Calculated properties

Calculations on RbHgAsCl6 [P312] with hybrid DFT (HSE06) yield a calculated least direct gap of 4.03 eV, a calculated band gap with spin-orbit coupling of 3.78 eV and a calculated least direct gap with spin-orbit coupling of 4.03 eV.
With hybrid DFT (HSE06), we obtain for Zn2NiMn3O8 [C2/m] a calculated least direct gap of 1.84 eV.
With r²SCAN+rVV10, we obtain for Ba4RhAsBr2 [P2/m] a calculated least direct gap of 1.30 eV.
With hybrid DFT (HSE06), we obtain for Na2Ni(AsO4)(CO3) [P2_1/m] a calculated least direct gap of 1.77 eV.
With hybrid DFT (HSE06), we obtain for AuNbF10 [P-1] a calculated least direct gap of 3.97 eV, a calculated band gap with spin-orbit coupling of 3.93 eV and a calculated least direct gap with spin-orbit coupling of 3.95 eV.
Calculations on Fr2RbH3 [I4/mmm] with hybrid DFT (HSE06) yield a calculated least direct gap of 3.02 eV, a calculated band gap with spin-orbit coupling of 2.98 eV and a calculated least direct gap with spin-orbit coupling of 2.98 eV.
Calculations on C16H12F3NO2 [P-1] with hybrid DFT (HSE06) yield a calculated least direct gap of 2.45 eV and a calculated band gap with spin-orbit coupling of 2.45 eV.
Calculations on Fe2Cl3F [C2/m] with hybrid DFT (HSE06) yield a calculated least direct gap of 3.70 eV.
Calculations on Pd2HfO6 [Pc] with DFT (r2SCAN) yield a calculated least direct gap of 0.61 eV.
With hybrid DFT (HSE06), we obtain for CsScP2S7 [C2] a calculated least direct gap of 3.13 eV and a calculated band gap with spin-orbit coupling of 3.13 eV.
Calculations on C14H10FN3O [P-1] with r²SCAN+rVV10 yield a calculated least direct gap of 1.86 eV.
With hybrid DFT (HSE06), we obtain for RbGeVI6 [P312] a calculated least direct gap of 1.37 eV and a calculated band gap with spin-orbit coupling of 1.23 eV.
Calculations on Ba2Nb3WO12 [R-3m] with r²SCAN+U yield a calculated least direct gap of 1.52 eV and a calculated band gap with spin-orbit coupling of 1.23 eV.
With hybrid DFT (HSE06), we obtain for PdZrF6 [R-3] a calculated least direct gap of 4.40 eV.
With r²SCAN+D4, we obtain for Cs3Nb2AsSe11 [Cc] a calculated least direct gap of 1.55 eV.
Calculations on B20 RuSi with hybrid DFT (HSE06) yield a calculated least direct gap of 0.83 eV, a density of 8.35 g/cm³ and an energy above competing phases of -105 meV/atom. Measurements on it find a band gap of 0.26 eV (electrical transport) and a density of 8.25 g/cm³ (FeSi type).
With r²SCAN+U, we obtain for CaMn2(PO4)2 [C2/c] a calculated least direct gap of 3.96 eV.
Calculations on MnAt2 [P-3m1] with hybrid DFT (HSE06) yield a calculated least direct gap of 3.17 eV and a calculated band gap with spin-orbit coupling of 2.40 eV.
Calculations on NbI5 [P-1] (geometry from r2SCAN plus rVV10 nonlocal correlation) with G0W0 from PBE yield a calculated least direct gap of 1.60 eV.
Calculations on YAuTe2 [Cm] with hybrid DFT (HSE06) yield a calculated least direct gap of 1.08 eV, a calculated band gap with spin-orbit coupling of 0.92 eV and a calculated least direct gap with spin-orbit coupling of 0.94 eV.
Calculations on ZnNiP2O7 [P2_1/c] with hybrid DFT (HSE06) yield a calculated least direct gap of 5.67 eV.
Calculations on pyrochlore Y2Hf2O7 [Fd-3m] with GW (G0W0 from r²SCAN) yield a calculated least direct gap of 5.40 eV, a quasiparticle weight at valence top of 0.78, a quasiparticle weight at conduction bottom of 0.83, a calculated band gap with spin-orbit coupling of 5.33 eV and a calculated least direct gap with spin-orbit coupling of 5.33 eV.
With hybrid DFT (HSE06), we obtain for KSbTe2S6 [R3] a calculated least direct gap of 1.69 eV, a calculated band gap with spin-orbit coupling of 1.46 eV and a calculated least direct gap with spin-orbit coupling of 1.52 eV.
Calculations on RbLiMnI4 [I-4] with hybrid DFT (HSE06) yield a calculated least direct gap of 4.08 eV and a calculated band gap with spin-orbit coupling of 3.92 eV.
Calculations on distorted inverse spinel LiCuVO4 with r²SCAN0 yield a calculated least direct gap of 4.74 eV. As measured, LiCuVO4 (Imma) has an optical gap of 2.15 eV (single crystal, along b, ellipsometry on cooling).
With hybrid DFT (HSE06), we obtain for Ca5Tm10H4O10F16 [P-3m1] (remark: 4f levels left out) a calculated least direct gap of 5.75 eV and a calculated band gap with spin-orbit coupling of 4.99 eV.
Calculations on BaBS3 [Pnnm] with hybrid DFT (HSE06) yield a calculated least direct gap of 3.59 eV.
With hybrid DFT (HSE06), we obtain for Cu2ZnO4 [I4_1/a] a calculated least direct gap of 2.05 eV and a calculated band gap with spin-orbit coupling of 2.02 eV.
With hybrid DFT (HSE06), we obtain for Bi2MgO6 [P42/mnm] a calculated least direct gap of 1.04 eV. Measurements on it find an optical gap of 1.8 eV (at an unstated temperature, on a degenerate n-type polycrystal).
With hybrid DFT (HSE06), we obtain for sillenite-type Bi12TiO20 a calculated least direct gap of 3.94 eV, a calculated band gap with spin-orbit coupling of 3.22 eV and a calculated least direct gap with spin-orbit coupling of 3.50 eV. Experimentally, it has a band gap of 3.1 eV (sillenite, single crystal).
Calculations on SnSbF5 [Cc] with hybrid DFT (HSE06) yield a calculated least direct gap of 5.05 eV, a calculated band gap with spin-orbit coupling of 4.69 eV and a calculated least direct gap with spin-orbit coupling of 5.00 eV.
With hybrid DFT (HSE06), we obtain for Ag(BF4)F [P4/n] a calculated least direct gap of 2.90 eV.